Simulation summary

formula & symmetry & system & method & remark & computed energy band gap [eV] & lab value \\
\hline
Zr$_2$CuSb$_3$ & P$\bar{4}$m2 & - & r²SCAN & - & 0.00 & - \\
Ca$_2$LaPaO$_6$ & R3 & - & HSE & - & 5.41 & - \\
Sn2GeSi & P-4m2 & at 2 GPa & AM05 & doubtful: the gap is so narrow that the bands may be crossed or inverted & 0.08 & - \\
As & Imma & - & r2SCAN+D3(BJ) & - & 0.00 & As (amorphous): band gap 1.18 eV (300 K) \\
Fe3Co3Pt2 & Pmm2 & - & EV93 & - & 0.00 & - \\
CaIrO$_3$(0001) surface & R$\bar{3}$ & 19.4 Å thick film & HSE & - & 0.00 & bulk CaIrO3 (post-perovskite, Cmcm): band gap 0.34 eV (resistivity) \\
Hf$_{13}$S$_{24}$ & P$\bar{1}$ & - & HSE & - & 0.00 & - \\
CdSe$_{1-x}$Te$_x$ (x = 0.625) & P6$_3$mc & statistically disordered mixed crystal & HSE & - & 1.45 & - \\